{"formula": "C₃IN", "sg": "P2₁/m, #11", "xc": "HSE06+BSE", "binding energy of the lowest direct exciton [eV]": 1.985}
{"formula": "KNbS₂", "sg": "P6̄m2, #187", "xc": "r2SCAN meta-GGA", "hole mass (harmonic mean over directions) [m_e]": 0.529, "shear modulus (Hill average) [GPa]": 48.95, "Young's modulus (Hill average) [GPa]": 121.2, "elastic constant C11 [GPa]": 146.6, "elastic constant C12 [GPa]": 51.96}
{"formula": "Na3MgAs", "sg": "P4/nmm", "xc": "r2SCAN meta-GGA", "energy of formation [eV/atom]": -0.5}
{"formula": "Li₂Cu₂TiS₄", "sg": "I4̄2m, #121", "xc": "r2SCAN meta-GGA", "energy above hull [meV/atom]": 3, "cohesive energy [eV/atom]": 4.21, "density [g/cm³]": 3.09}
{"formula": "CdHgZn₂TeSe₃", "sg": "Cm, #8", "xc": "PBE0", "transverse speed of sound in a polycrystal [km/s]": 1.845, "elastic Debye temperature [K]": 204.2}
{"formula": "Cs₂MnPo₂", "sg": "Ibam, #72", "xc": "r²SCAN+rVV10", "field gradient Vzz (Cs) [×10²¹ V/m²]": -2.85, "field gradient's asymmetry (Cs)": 0.42, "quadrupole coupling size (Cs) [MHz]": 0.237, "highest NQR line (Cs) [MHz]": 0.050, "field gradient Vzz (Mn) [×10²¹ V/m²]": -0.94, "field gradient's asymmetry (Mn)": 0.91}
{"formula": "(101̄0)-oriented K₂TiSi₃O₉ surface", "sg": "P6₃/m, #176", "xc": "r2SCAN meta-GGA", "surface energy [J/m2]": 0.9}
{"formula": "Ti₁₉O₃₀", "sg": "P1, #1", "xc": "HSE06 hybrid DFT", "sizes of the largest moments within atomic spheres (Ti) [μB]": 0.66}
{"formula": "KNa₄CuO₂Se", "sg": "P4/mmm, #123", "case": "uniaxial [001] strain of +1.5%", "xc": "r2SCAN meta-GGA", "remark": "without LO-TO splitting", "top optical phonon [cm-1]": 644}
{"formula": "Li₂Se(111) [Fm3̄m] with a PtSe₂(0001) [P3̄m1] overlayer, coincidence cell 2", "xc": "r²SCAN+rVV10", "shortest distance across [Å]": 2.90, "interface dipole [eV]": 0.465}
{"formula": "Cr₄Ru", "sg": "I4/m, #87", "xc": "r2SCAN meta-GGA", "quadrupole coupling size (Ru) [MHz]": 44.9, "highest NQR line (Ru) [MHz]": 13.5}
{"formula": "Y₂Ir₅SnSi₂", "sg": "P4/mbm, #127", "xc": "r2SCAN meta-GGA", "electrons per atom (filled shells, Y 4d)": 2.1, "band centre from the Fermi level (filled shells, Y 4d) [eV]": -3.54, "electrons per atom (filled shells, Ir 5d)": 8.1, "band centre from the Fermi level (filled shells, Ir 5d) [eV]": -3.32, "electrons per atom (filled shells, Sn 5s)": 1.4, "band centre from the Fermi level (filled shells, Sn 5s) [eV]": -8.50}
{"formula": "C₁₂H₁₀CoN₂O₆", "sg": "C2/c, #15", "xc": "r²SCAN+rVV10", "electron density of states mass [m_e]": 8.4, "effective density of conduction states at 300 K [per cm³]": 6.1e+20, "distance to the next conduction band of its spin [eV]": 0.00, "hole density of states mass [m_e]": 15, "effective density of valence states at 300 K [per cm³]": 1.4e+21, "distance to the next valence band of its spin [eV]": 0.00}
{"formula": "wurtzite beryllia", "sg": "P6₃mc, #186", "xc": "r2SCAN meta-GGA", "volume [Å³/atom]": 7, "experimental value": "volume 6.90 Å³/atom (diffraction)"}
{"formula": "amorphous SiO2/largely crystalline HfO2 with an oxide layer of 50% Nb and 50% Sc, at 10.9×10¹⁴ cations/cm²", "xc": "r2SCAN meta-GGA", "remark": "a learned potential made the glass; this method failed its lab check", "threshold shift [V]": -0.199, "added thickness [Å]": 4.074, "energy per cation from its crystalline oxide [eV]": 0.109}
{"formula": "FePdSnGeS₄", "sg": "Pca2₁, #29", "xc": "r²SCAN+rVV10", "volume [Å³/atom]": 18}
{"formula": "La₆Si₂AsTe₃", "sg": "C2/m, #12", "xc": "r²SCAN+rVV10", "interband ε2 (0.5 eV)": 0.37, "interband ε2 (0.75 eV)": 1.2, "interband ε2 (1 eV)": 6.4, "interband ε2 (1.25 eV)": 9.1, "interband ε2 (1.5 eV)": 8.8, "interband ε2 (2 eV)": 5.8}
{"formula": "Cu₄HgF₁₂", "sg": "Immm, #71", "xc": "r2SCAN meta-GGA", "calculated band gap [eV]": 0.0}
{"formula": "C₇H₈CuIN₂O", "sg": "P1̄, #2", "xc": "r²SCAN+rVV10", "energy above hull [meV/atom]": 277, "cohesive energy [eV/atom]": 4.63, "density [g/cm³]": 2.53, "formation energy with spin-orbit coupling [eV/atom]": -0.090}
{"formula": "Bi(SO₄)F", "sg": "C2/m, #12", "case": "holes", "xc": "r²SCAN with spin–orbit coupling", "Seebeck coefficient at 600 K (doping 1e+18 per cm³) [μV/K]": 742, "Seebeck coefficient at 600 K (doping 1e+19 per cm³) [μV/K]": 544, "Seebeck coefficient at 600 K (doping 1e+20 per cm³) [μV/K]": 346, "Seebeck coefficient at 600 K (doping 1e+21 per cm³) [μV/K]": 149}
{"formula": "BaMnCoAs₂", "sg": "I4̄m2, #119", "xc": "r2SCAN meta-GGA", "field gradient Vzz (As) [×10²¹ V/m²]": -6.11, "field gradient's asymmetry (As)": 0.67, "quadrupole coupling size (As) [MHz]": 45.9, "highest NQR line (As) [MHz]": 24.6}
{"formula": "PtIn2Se5", "sg": "R-3m", "xc": "r²SCAN+rVV10", "density [g/cm³]": 6.63, "energy above competing phases [meV/atom]": 60, "cohesive energy [eV/atom]": 3.64, "states at Fermi level [per eV per atom]": 0.20}
{"formula": "Li₂SrPbBr₆", "sg": "R3, #146", "xc": "r²SCAN+rVV10", "distance to the next valence band [eV]": 0.47}
{"formula": "Pb₄CdS₃Se₂", "sg": "I4mm, #107", "case": "(110) plane strained biaxially by +2.25%, remaining dimensions unchanged", "xc": "r2SCAN meta-GGA", "remark": "without LO-TO splitting", "top optical phonon [cm-1]": 223}
{"formula": "HfZr₅Pd₆", "sg": "C2/m, #12", "xc": "r2SCAN meta-GGA", "resistivity times mean free path along worst axis [×10⁻¹⁶ Ω m²]": 28.3, "spin polarisation of current [%]": -1}
{"formula": "α-quartz silicon dioxide", "case": "Sn-vacancy pair (Sn_Si–v_O)", "xc": "HSE06 hybrid DFT", "net spin moment (charge 0) [μB]": 0}
{"formula": "ScTa2Ru3", "sg": "P4/mmm", "xc": "HSE06 hybrid DFT", "volume [Å³/atom]": 16}
{"formula": "HfTaAl₄", "sg": "F4̄3m, #216", "case": "using the HfZrAl₄ cell parameters", "xc": "MS-B86bl", "density of states within about 0.2 eV of the Fermi level [states/eV per atom]": 0.497}
{"formula": "Li₂CaPaF₈", "sg": "I4̄, #82", "xc": "r2SCAN meta-GGA", "magnetisation [T]": 0.077}
{"formula": "Cs₂CrCl₅·4H₂O", "sg": "C2/c, #15", "xc": "r²SCAN+U", "elastic constant (C44) [GPa]": 10.0, "elastic constant (C55) [GPa]": 8.8, "elastic constant (C66) [GPa]": 8.2, "elastic constant (C15) [GPa]": 3.3, "elastic constant (C25) [GPa]": 0.3, "elastic constant (C35) [GPa]": -0.6}
{"formula": "MnCu₃", "sg": "I4/mmm, #139", "xc": "r2SCAN meta-GGA", "mean Bader basin volume (Mn) [Å³]": 11.2, "mean Bader basin volume (Cu) [Å³]": 12.7}
{"formula": "Au2CdSiSe3Te", "sg": "Cm", "xc": "HSE06 hybrid DFT", "mean distance from the Au site to its 4 nearest neighbours [Å]": 2.689}